Calculated properties

r2SCAN+rVV10 run on Li2ZrGeTe4 in P2/m, No. 10 finished: ΔE_hull = 45 meV/atom, crystal binding energy relative to isolated atoms = 3.73 eV atom⁻¹, density of states at the Fermi level = 0.019 per eV per atom, bare Sommerfeld coefficient = 0.32 mJ/(mol K²), mass density = 5.51 g/cm³, ΔEf with SOC = -0.813 eV atom⁻¹
r2SCAN run on V5Ge3B in P63/mcm finished: entropy of lattice vibrations at 50 K = 7.2 J/(mol K), entropy of lattice vibrations at 100 K = 43.2 J/(mol K), entropy of lattice vibrations at 200 K = 134.1 J/(mol K), entropy of lattice vibrations at 298 K = 205.2 J/(mol K), entropy of lattice vibrations at 600 K = 350.1 J/(mol K), entropy of lattice vibrations at 1000 K = 461.7 J/(mol K)
r2SCAN run on SrPtAu2In in Imm2, No. 44 finished: ΔE_hull = 98 meV/atom, crystal binding energy relative to isolated atoms = 3.97 eV atom⁻¹, density of states at the Fermi level = 0.40 per eV per atom, bare Sommerfeld coefficient = 4.70 mJ/(mol K²), mass density = 11.55 g/cm³, ΔEf with SOC = -0.612 eV atom⁻¹
r2SCAN+rVV10 run on GaC4N2H4Cl3 in C2/c, No. 15 finished: entropy of lattice vibrations at 50 K = 32 J/(mol K), entropy of lattice vibrations at 100 K = 84 J/(mol K), entropy of lattice vibrations at 200 K = 167 J/(mol K), entropy of lattice vibrations at 298 K = 230 J/(mol K), entropy of lattice vibrations at 600 K = 378 J/(mol K), entropy of lattice vibrations at 1000 K = 515 J/(mol K)
PBEsol+DMFT run on MoRu2Co in P-6m2, No. 187 finished: γ = 25.656 mJ/(mol K²)
PBEsol+DMFT run on Nb3Co8Pt in P3m1, No. 156 finished: γ = 77.40 mJ/(mol K²)
r2SCAN, harmonic, at constant volume run on rutile hafnium dioxide (HfO2) finished: harmonic heat capacity CV at 298 K (r2SCAN) = 57.6 J/(mol K) [measured: HfO2 (P21/c): heat capacity 60.3 J/(mol K) (298.15 K, evaluated compilation)]
r2SCAN run on TaNi3Al2 in P4/mmm finished: ΔE_hull = 37 meV/atom, crystal binding energy relative to isolated atoms = 5.36 eV atom⁻¹, density of states at the Fermi level = 0.64 per eV per atom, bare Sommerfeld coefficient = 9.06 mJ/(mol K²), mass density = 9.12 g/cm³, ΔEf with SOC = -0.513 eV atom⁻¹